First-principles data

[r²SCAN] Zr4Co3Cu in Pmm2: volume scaling exponent of the magnetic moment = 3.57, bulk modulus −V(∂P/∂V) = 126 GPa
[PBEsol ΔSCF, scaled to measurement] Gd3AlO6 in Cmc2_1: energy of the first 4f→5d absorption band of Ce³⁺ = 3.08 eV, Eem(Ce³⁺, 5d → 4f) = 2.57 eV
[rev-vdW-DF2] Mg2Ga2SeS4 in P-3m1: ΔEf = -1.0 eV atom⁻¹
[r²SCAN] Sc3TaOs4 in Im-3m: cell volume per atom = 16 Å3/atom